Simulation summary

According to PBE+D3, In₅RhCe [P4/mmm] has a Ce spin moment of 0.70 μB. Measurements on it find an ordered moment of 0.59 μB (tetragonal HoCoGa5-type, single crystal, for Ce, neutron diffraction refinement).